PBEsol predicts that ditungsten boride (W₂B) (No. 140) (+1.5% [100] uniaxial strain) has a min. optical phonon freq. at Γ (imag. as negative) of -65.93 cm^-1.

N12 gives In₃Ga₂P₄Sb (No. 160) (+1.6% equibiaxial strain in (0001), other strain components zero) a min. optical phonon freq. at Γ (imag. as negative) of 27.29 cm^-1.

rVV10 gives SnPtS₃Te (No. 156) a min. optical phonon freq. at Γ (imag. as negative) of 32.43 cm^-1.

PBEsol predicts that B8 barium monoxide ((101̄0) biaxial strain, ε = +2%) has a min. optical phonon freq. at Γ (imag. as negative) of 76.45 cm^-1, a directionally averaged lattice thermal conductivity κ_L at 300 K of 3.055 W m-1 K-1, an in-plane (⊥ c) lattice thermal conductivity at 300 K of 2.903 W m-1 K-1, a c-axis phonon thermal conductivity κ_ph at T = 300 K of 3.359 W m-1 K-1 and a directionally averaged lattice thermal conductivity at 300 K without isotope scattering of 3.059 W m-1 K-1. As measured, unstrained BaO (Fm-3m) has a thermal conductivity of 3 W/(m K) (300 K, experimental value quoted from Landolt-Börnstein) and a thermal conductivity of 3 W/(m K) (ceramic, 298 K).

PBEsol predicts that Sn5Ge4Si3 (P3m1) has a min. optical phonon freq. at Γ (imag. as negative) of 26.60 cm^-1.

r2SCAN gives In₄AlSb₅ (No. 119) a min. optical phonon freq. at Γ (imag. as negative) of 36.75 cm^-1, a directionally averaged lattice thermal conductivity κ_L at 300 K of 10.95 W m-1 K-1, an in-plane (⊥ c) lattice thermal conductivity at 300 K of 12.31 W m-1 K-1 and a directionally averaged lattice thermal conductivity at 300 K without isotope scattering of 11.01 W m-1 K-1.

rVV10 predicts that Ti3Te4 (R-3m) has a min. optical phonon freq. at Γ (imag. as negative) of 35.83 cm^-1.

r2SCAN gives LaInCN2O2 (P3m1) (on the lattice of LaYCN2O2) a min. optical phonon freq. at Γ (imag. as negative) of 73.34 cm^-1, an orientationally averaged electronic relative permittivity ε_r,∞ of 4.470, a directionally averaged long-wavelength refractive index of 2.114 and a signed birefringence (n_ε − n_ω) of 0.319.

r2SCAN predicts that Cs₂TeCl₄I₂ (No. 139) (P = 3 GPa) has a min. optical phonon freq. at Γ (imag. as negative) of 29.35 cm^-1, an orientationally averaged electronic relative permittivity ε_r,∞ of 4.761 and a directionally averaged long-wavelength refractive index of 2.182.

PBEsol predicts that HgHfBr₆ (No. 148) (same cell size and shape as HgHfCl₆) has a min. optical phonon freq. at Γ (imag. as negative) of 24.07 cm^-1, an orientationally averaged electronic relative permittivity ε_r,∞ of 6.806 and a directionally averaged long-wavelength refractive index of 2.609.

HISS gives thortveitite-type magnesium diphosphate a min. optical phonon freq. at Γ (imag. as negative) of 92.50 cm^-1.

SevenNet-l3i5 (machine-learned potential) predicts that YLuAl₂O₆ (No. 148) has a min. optical phonon freq. at Γ (imag. as negative) of 87.91 cm^-1.